compound; symmetry; case; functional; remark; result; expt.
V5Ge3N; P63/mcm; -; r²SCAN; -; "max. atomic moment 0.98 Bohr magnetons; magnetic polarization J 0.00 T; magnitude of the spin polarization at the Fermi level 0.00 %; energy advantage of parallel spin alignment over the best alternative arrangement -7 meV per magnetic atom"; -
La3Ir3Ga8; No. 71; -; r²SCAN; -; "average Bader volume per La atom 21.1 Å^3; average Bader volume per Ir atom 22.0 Å^3; average Bader volume per Ga atom 17.7 Å^3"; -
La2Co2Ge2C; No. 12; -; r²SCAN; -; "elastic constant C44 68.6 GPa; elastic constant C55 36.8 GPa; elastic constant C66 46.7 GPa; elastic constant C15 -2.4 GPa; elastic constant C25 7.2 GPa; elastic constant C35 -26.0 GPa"; -
Ta2RuPt; No. 123; -; r²SCAN; -; "Re(ε) at 633 nm 9.3; imaginary part of the relative permittivity at 633 nm 21"; -
Mo (110) bonded to Ti-terminated Ti2SC (0001); -; -; r2SCAN+rVV10; -; "ideal work of separation 4.62 J/m^2; work of adhesion (limited to the metal's work of cohesion) 4.62 J/m^2; equilibrium wetting angle θeq 68.3 °; separation between the metal and substrate slabs 2.39 Å"; -
Ge5Te4S; No. 44; -; r2SCAN+rVV10 shifted to the HSE06 gap; -; "index of refraction along a at a wavelength of 589 nm 5.62; refractive index at 589 nm for light polarized along b 3.86; c-axis refractive index at 589 nm 6.21"; -
cubic barium zirconium oxide; -; -; vdW-DF-C09; -; volume 15 Å³/atom; volume 14.73 Å³/atom (diffraction)
ghiaraite (CaCl2·4H2O); -; -; r2SCAN+rVV10; -; "dE_g/dP 130 meV/GPa; computed band gap volume deformation potential -4.00 eV; computed volume deformation potential of the minimum direct band gap -4.00 eV; hydrostatic bulk modulus 30.9 GPa"; -
WTi3Si2Ge2; No. 47; -; r²SCAN; -; volume 15 Å³/atom; -
Sr2ScCrO6; No. 12; -; r2SCAN+U; -; "E_VBM − E_VBM(opposite spin) 0.28 eV; opposite-spin conduction band edge above the CBM 1.02 eV"; -
P63/mmc InSe(0001) on P42/mnm MgF2(101); -; -; r2SCAN+rVV10 with HSE06 band edges; -; "valence band offset (film relative to the substrate) 4.61 eV; conduction band offset (film relative to the substrate) -3.90 eV"; -
InGa3AlAs5; R3m; -; SevenNet-l3i5 (machine-learned potential); -; bulk modulus B 57 GPa; -
Au3NbTe2Se2; No. 35; -; HSE06 with spin–orbit coupling; -; "undoped a-axis Seebeck coefficient at 900 K 634 μV K⁻¹; undoped b-axis Seebeck coefficient at 900 K 659 μV K⁻¹; intrinsic c-axis thermopower at 900 K 486 μV K⁻¹"; -
SrPbAc2O6; No. 146; -; r2SCAN with spin–orbit coupling; -; "valence-band spin splitting Δv 12 meV; valence-band spin-splitting strength αv 0.17 eV Å; conduction-band spin splitting Δc 1 meV; spin-splitting strength α in the conduction band 0.09 eV Å"; -
barium ferroniobate (Ba2FeNbO6); No. 225; -; r2SCAN+U; -; "one-dimensional r.m.s. amplitude of vibration of barium atoms at 298 K 0.072 Å; one-dimensional r.m.s. amplitude of vibration of iron atoms at 298 K 0.067 Å; one-dimensional r.m.s. amplitude of vibration of niobium atoms at 298 K 0.054 Å; one-dimensional r.m.s. amplitude of vibration of oxygen atoms at 298 K 0.080 Å"; -
CsBaSb; No. 194; Sb-121 Mossbauer data; r2SCAN+rVV10; -; "Sb isomer shift δ (vs. InSb) 1.22 mm/s; signed quadrupole coupling constant (QCC) of Sb -0.52 mm/s; EFG Vzz (Sb) 1.18 ×10²¹ V/m²; asymmetry parameter of the electric field gradient at Sb 0.00"; -
Ge2SeTe; -; two-dimensional (2D) nanosheet; MS0; doubtful: the cell isn't fully relaxed; CBM effective mass 0.10 mₑ; -
La3Mg3Pt2In; P-62m; -; r²SCAN; -; "EFG Vzz (La) -10.9 ×10²¹ V/m²; unsigned quadrupole coupling constant (QCC) of La 54.4 MHz; frequency of the uppermost La NQR line 11.6 MHz; EFG Vzz (Mg) -0.20 ×10²¹ V/m²"; -
Y6ZnTe3S2; No. 12; -; r2SCAN+rVV10; -; elastic constant C46 21.8 GPa; -
carbon (C); No. 227; S on a lattice site next to O on a lattice site; HSE06; shallow levels aren't counted; most positive stable charge state 2 e; -
Y2Co2Se5; No. 44; -; r2SCAN+rVV10; -; "crystal density 5.27 g/cm^3; ΔE vs. competing phases 64 meV per atom; energy of cohesion 4.86 eV/atom"; -
LaPd4Zn; No. 65; -; GGA-PBEsol; -; volume 18 Å³/atom; -
HfZrO4; Pc; Si on Hf's site next to a vacancy of Zr, an ordered alloy; HSE06; "Si_Hf–v_Zr(-4) may not be converged; Si_Hf–v_Zr can rearrange into a lower defect; v_Zr can rearrange into a lower defect"; pairing energy (positive means attraction) for Fermi level in the middle of the gap 1.77 eV; -
Li5CoF8; No. 65; -; r2SCAN+U; -; "shortest Co–F bond length 1.84 Å; shortest Li–F bond length 1.91 Å"; -
ScMg2Pd; F-43m; -; r²SCAN; -; volume 19 Å³/atom; -
Y2Pt3ZnGa4; No. 115; -; r²SCAN; -; "EFG Vzz (Y) 5.38 ×10²¹ V/m²; asymmetry parameter of the electric field gradient at Y 0.07"; -
Ca2Ni7; R-3m; Ca 2p core level, reference: calcium, in space group 225; r²SCAN; -; "core-electron binding energy (CEBE) measured from the Fermi level 344.44 eV; ΔBE -1.76 eV; initial-state component of the XPS chemical shift -2.40 eV; final-state screening contribution to the chemical shift 0.63 eV"; -
strontium zirconium trioxide (SrZrO3); No. 74; holes; r2SCAN with spin–orbit coupling; -; "Seebeck coefficient at 600 K and a carrier concentration of 1e+18 cm⁻³ 833 μV K⁻¹; Seebeck coefficient at 600 K and a carrier concentration of 1e+19 cm⁻³ 635 μV K⁻¹; Seebeck coefficient at 600 K and a carrier concentration of 1e+20 cm⁻³ 437 μV K⁻¹; Seebeck coefficient at 600 K and a carrier concentration of 1e+21 cm⁻³ 244 μV K⁻¹"; -
lithium monoarsenide (LiAs); No. 14; -; r²SCAN; -; formation enthalpy -0.6 eV/atom; -
Mn3Fe5; No. 65; -; r²SCAN; -; "ρλ along the worst axis 17.6 ×10⁻¹⁶ Ω m²; degree of spin polarization of the current -10 %"; -
CsAl(NH2)4; No. 85; holes; HSE06 with spin–orbit coupling; The holes are so heavy that they may hop rather than move in bands, which the calculation assumes; "Seebeck coefficient at 600 K and a carrier concentration of 1e+18 cm⁻³ 809 μV K⁻¹; Seebeck coefficient at 600 K and a carrier concentration of 1e+19 cm⁻³ 610 μV K⁻¹; Seebeck coefficient at 600 K and a carrier concentration of 1e+20 cm⁻³ 412 μV K⁻¹; Seebeck coefficient at 600 K and a carrier concentration of 1e+21 cm⁻³ 209 μV K⁻¹"; -
Li2MgGeTe4; No. 82; -; r2SCAN+rVV10; -; "modulus of elasticity in shear 11 GPa; Young modulus 28 GPa"; -